Computed values

SevenNet-l3i5 (machine-learned potential) gives Cu2RhPt intermetallic (I4/mmm) (remark: doubtful: it relaxed to a cell whose proportions differ from the given one's by over 8%) an atomic volume of 13.5 Å³ per atom.
PBEsol+DMFT at 600 K, paramagnetic gives α-Sr2VO4 (I4/mmm) (double counting: following, kelvin: 600) a DMFT bandgap Eg in the PM phase of 0.0 eV, a ratio of the DMFT effective mass to the band mass of 2.2, a Sommerfeld coefficient γ per formula unit from DMFT of 34.3 mJ/(mol K²), a largest long-lived local moment along one axis in paramagnetic DMFT of 0.7 μB and a largest instantaneous local magnetic moment along one axis from DMFT of 1.58 μB. As measured, Sr2VO4 (I4/mmm) has a band gap of 0.2 eV (film, optical conductivity).